Rh by r2SCAN+rVV10 -> volume per atom 13.6 A^3/atom; vs experiment: volume 13.75 Å³/atom (diffraction)
MgIr2O4 (Fd-3m) by DFT-r2SCAN -> volume per atom 11.6 A^3/atom
monoclinic CdV2O6 (C2/m), temperature: 300 by DFT-r2SCAN -> lattice contribution to the c-axis thermal conductivity at room temperature from Boltzmann transport theory at the r2SCAN level 3.11 W/m-K
monoclinic ZnSnGe2O6 (C2/c), temp. 300 K by DFT-r2SCAN -> ω at 50% κ_ph accumulation (100 nm grains) 81 1/cm, ω at 90% κ_ph accumulation (100 nm grains) 352 1/cm
Mg4In7Bi (C2/m) by DFT-r2SCAN -> C46 -1.0 GPa
ilmenite NiTiO3(10-14) surface, top layer O, then 2 O by r2SCAN+U -> Δz of surface O (positive away from the slab center) -0.08 Å
monoclinic NbOCl2 (C2) by r2SCAN+rVV10 -> effective mass of electrons 1.00 m_e
beta-GaS (P63/mmc), Cl on S's site, in the growth that favours it most by r2SCAN+rVV10 with HSE06 band edges -> formation energy at the VBM for charge state +1 -0.08 eV, formation energy at the VBM for charge state 0 1.54 eV, formation energy at the VBM for charge state -1 3.31 eV
monoclinic GeSiON2 (Cm) by DFT-r2SCAN -> average Ge Bader charge 2.29 e, average Si Bader charge 3.25 e, average O Bader charge -1.50 e, average N Bader charge -2.02 e
Ba2PtAu3Sb4 (P-4m2) by r2SCAN+rVV10 -> volume per atom 25.8 A^3/atom
orthorhombic Ba2ZnSb2 (Cmc21), temp. 300 K by r2SCAN+rVV10 -> lattice thermal conductivity κ_L 0.83 W/m-K, lattice thermal conductivity κ_pure of isotopically pure material 0.83 W/m-K, lattice thermal conductivity κ_L for 100 nm grains 0.67 W/m-K, lattice thermal diffusivity α_L 0.73 mm²/s, volumetric heat capacity at constant volume 1.13 MJ/(m³ K), heat-capacity-weighted anharmonic linewidth (% of frequency) 4.6
m-ZrO2, (Si_{Zr}–La_{Zr}) defect complex by PBE0 (remark: the host may rearrange around La_Zr–Si_Zr(+2); the host may rearrange around La_Zr(+1)) -> binding energy E_b ((La_{Zr}–Si_{Zr})•• from La_{Zr}• + Si_{Zr}•, positive means attraction) 0.84 eV
YNi2Zn3 (P6/mmm), Lu substituting for Y, 1 in 6 by OFR2 (remark: doubtful: it includes the strain energy of another functional's geometry) -> substitutional energy 0.14 eV
tetragonal K2NaIrF6 (I4/m) by DFT-r2SCAN -> average K Bader charge 0.91 e, average Na Bader charge 0.90 e, average Ir Bader charge 1.70 e, average F Bader charge -0.74 e
cubic Mn2VAl (Fm-3m) by DFT-r2SCAN -> μ_Mn 3.29 μ_B, μ_V -2.02 μ_B, μ_Al -0.05 μ_B; vs experiment: ordered moment 1.5 μB (L21, for Mn, 298 K, neutron powder diffraction), ordered moment 0.9 μB (for V, by neutron diffraction)
monoclinic Y2CuAl3 (Cm) by DFT-r2SCAN -> Cu-site V_zz -1.41 ×10²¹ V/m², EFG asymmetry (Cu) 0.80, absolute value of the nuclear quadrupole coupling constant of copper 7.49 MHz, highest Cu NQR frequency 4.12 MHz
orthorhombic Hf2NbGe6 (C222) by DFT-r2SCAN -> C11 271 GPa, C12 53.7 GPa, C13 57.0 GPa, C22 268 GPa, C23 57.8 GPa, C33 353 GPa
hexagonal Zr5Ge3 (P63/mcm) by r2SCAN+rVV10 -> G-modulus 83 GPa, Young's modulus E 205 GPa
tetragonal La2CoNi3P4 (P-4m2) by DFT-r2SCAN (remark: metallic, and in good metals electrons carry most of the heat) -> Pugh's ratio B/G 1.64, longitudinal wave speed c_L 5.97 km/s, transverse sound velocity 3.46 km/s, Debye sound velocity v_D 3.84 km/s, characteristic Debye temperature Θ 459 K, minimum lattice thermal conductivity κ_min 1.2 W/m-K
orthorhombic MgPt4 (Imma) by DFT-r2SCAN -> mean atoms-in-molecules (AIM) basin volume for Mg 5.0 Å³, mean atoms-in-molecules (AIM) basin volume for Pt 18.2 Å³
monoclinic WMo3S6Te2 (Pm), neutral H_{i}, 24-site supercell, all Δμ = 0 relative to the elemental phases by r2SCAN+SOC (remark: doubtful: it includes the strain energy of another functional's geometry) -> ΔE_f 1.35 eV
monoclinic SrCuScS3 (P21/m) by DFT-r2SCAN -> energy separation ΔE to the next valence band 0.26 eV
monoclinic Cu2HfTe3 (C2/m), electrons in the conduction band by r2SCAN + SOC (remark: The undoped crystal's own electrons and holes change the coefficient by 10 μV/K or more up to 10¹⁹ per cm³ at 300 K, up to 10²⁰ at 600 K and up to 10²⁰ at 900 K, and the second set's often at heavier doping and lower temperature too. Those values, of which some even have their sign reversed, hang on the gap, and on giving electrons and holes the same relaxation time. r2SCAN usually makes a gap too narrow. HSE06 gives these bands a gap of 0.41 eV) -> absolute Seebeck coefficient S(T = 900 K) at doping level N = 1e+18 cm⁻³ -10 μV/K, absolute Seebeck coefficient S(T = 900 K) at doping level N = 1e+19 cm⁻³ -31 μV/K, absolute Seebeck coefficient S(T = 900 K) at doping level N = 1e+20 cm⁻³ -154 μV/K, absolute Seebeck coefficient S(T = 900 K) at doping level N = 1e+21 cm⁻³ -72 μV/K
monoclinic C14H16MnN2O6 (P21/c) by r2SCAN+rVV10 -> formation energy -0.45 eV atom⁻¹